First-principles data

Q: What does r2SCAN give for Mg5ZnSn4 (P4/mmm)?
A: The average QTAIM charge of Mg is 1.48 e, the average QTAIM charge of Zn is -1.40 e and the average QTAIM charge of Sn is -1.49 e.

Task: estimate the r2SCAN result for tetragonal La2Hf2O5S2 (I4/mmm) (T = 300 K).
Answer: κ_L,a 12 W/mK, lattice contribution to the b-axis thermal conductivity 12 W/mK and c-axis phonon thermal conductivity k_ph 4.9 W/mK

Task: estimate the r2SCAN result for a dilute Si solute in CrB-type nickel monoboride (remark: it replaces B).
Answer: solution energy at the solubility limit 2.20 eV and solute relaxation volume 8.2 Å³ per solute atom

Measurements on SrGa4 (I4/mmm) find a volume of 21.19 Å³/atom (diffraction).
Task: estimate the r2SCAN result for SrGa4 (I4/mmm).
Answer: atomic volume 20.9 Å3/atom

Task: estimate the r2SCAN result for Sc8PtAg2 (C2/m).
Answer: formation energy -0.36 eV/atom

Q: What does PET-MAD-S 1.6 (machine-learned potential) give for orthorhombic ZrMoN2 (Pmmn)?
A: The lowest Γ-point phonon frequency excluding acoustic modes (imaginary reported as negative) is -142.4 cm⁻¹.

Q: What does TASK give for orthorhombic In3GaP3As (Amm2) ((001) plane strained biaxially by +3%)?
A: The calculated electronic band gap is 1.12 eV.

Task: estimate the HSE06 result for a C interstitial in diamond (carbon).
Answer: ZPL position for hole capture by a center of charge -1 3.53 eV and average vibrational quantum for hole capture by a center of charge -1 111 meV

Task: estimate the r2SCAN result for tetragonal CaRh2IrC (P4/mmm).
Answer: calculated band-gap energy (incl. SOC) 0.00 eV

Q: What does r2SCAN give for La2Fe2Si2C (C2/m)?
A: The maximum spin moment within an atomic sphere is 1.68 μ_B.

Q: What does r2SCAN+rVV10 give for a TiSi2(010) [Cmcm]/BaSrTi2O6(110) [perovskite (100)] stack?
A: The shortest distance across the interface is 1.99 Å and the interfacial dipole energy is -0.59 eV.

Experimentally, HfN (rock salt, Fm-3m) has a bulk modulus of 306 GPa (from single-crystal elastic constants).
Q: What does r2SCAN give for WC-type hafnium nitride?
A: The bulk modulus K is 252 GPa.

Task: estimate the r2SCAN result for MgNbNiIr (F-43m).
Answer: average Bader volume of Mg 4.9 Å^3, average Bader volume of Nb 13.7 Å^3, average Bader volume of Ni 15.4 Å^3 and average Bader volume of Ir 25.6 Å^3

Task: estimate the r2SCAN result for monoclinic ScPd4Sb (C2/m).
Answer: unscreened free-carrier plasma energy ħω_p 4.72 eV, smallest principal Drude plasma energy ħω_p 4.06 eV, first (lowest) plasmon energy 11.67 eV, total solar absorptance of an opaque surface 46 %, fraction of daylight transmitted by a 10-nm-thick film 29 % and hyperbolic bandwidth 0.00 eV

Q: What does r2SCAN give for triclinic Ag2Au5Ge2 (P-1)?
A: The R(450 nm) is 65 %, the R(550 nm) is 69 %, the R(633 nm) is 70 % and the R(650 nm) is 70 %.

Task: estimate the r2SCAN+rVV10 result for RbGe2SiP3 (Pmc21).
Answer: m_h* along c 0.59 mₑ, a-axis hole mass m_h,a 1.6 mₑ and m_h* along b 4.1 mₑ